compound, space group, system, functional, remark, calculated energy gap [eV], experiment
InGa3N3As, No. 8, "(010) in-plane biaxial strain of +3%, no out-of-plane cell relaxation", HISS, -, 0.0, -
L12 Fe3Ga, -, -, optB88-vdW+SOC, -, 0.0, -
La2Ag3In4Ga intermetallic, No. 115, -, r²SCAN, -, 0.0, -
K4NdAc3S8, R-3m, -, HSE06, 4f levels left out, 3.5, -
lanthanum platinum antimonide (LaPtSb), No. 194, -, HSE06, -, 0.0, -
HfFe3Ag2As4, P21/m, -, r2SCAN+rVV10, -, 0.0, -
GdTiNbO6, Pna21, -, HSE06, -, 5.1, -
CsCrV2O7, P2/c, -, HSE06, -, 3.1, -
barium zinc selenide (Ba3ZnSe4), No. 167, uniaxial strain ε = +1.6% along [0001], MS-B86bl, -, 2.2, -
K2Be2SnF8, R-3m, -, HSE06, -, 5.9, -
infinite-layer SrCuO2, No. 123, uniaxial strain ε = +0.75% along [001], GGA-PBEsol, -, 0.0, "SrCuO2 (Cmcm): optical gap 1.42 eV (roughly, for light polarised along the Cu–O chains, at 300 K, by optical absorption and photoreflectance, on a single crystal)"
VTi2SiC4, No. 156, -, PBEsol+DMFT, -, 0.0, -
YLuPAsO8, No. 119, -, DD-RSH-CAM, -, 8.7, -
HgZn(SCN)4, No. 82, -, HSE06, -, 3.6, -
CuTiPS5, P-1, -, r2SCAN+rVV10, -, 0.7, -
scandium zirconium magnesium nitride (ScZr2MgN), No. 123, -, rev-vdW-DF2, -, 0.0, -
C9H11Cl2NO2, No. 12, -, HSE06, -, 6.2, -
gold tantalum fluoride (AuTaF6), No. 132, -, evGW0@PBEsol, -, 4.9, -
Sn4GeSiC2, Pm, +3% uniaxial strain along [100], GGA-PBEsol, -, 0.0, -
In4Sn3Pb, C222, -, GGA-PBEsol, -, 0.0, -
C14H12N2O, No. 2, -, r2SCAN+rVV10, -, 2.7, -
Sr2Zn4AlInSi2, No. 5, -, vdW-DF-C09, -, 0.0, -
ordered Mg0.2Cd0.8O, No. 87, -, HSE06, -, 1.3, -
cinnabar (HgS), P3221, +3% shear strain between [1-100] and [11-20], GW (G₀W₀@r2SCAN), -, 2.8, unstrained HgS (P3221): band gap 2.0 eV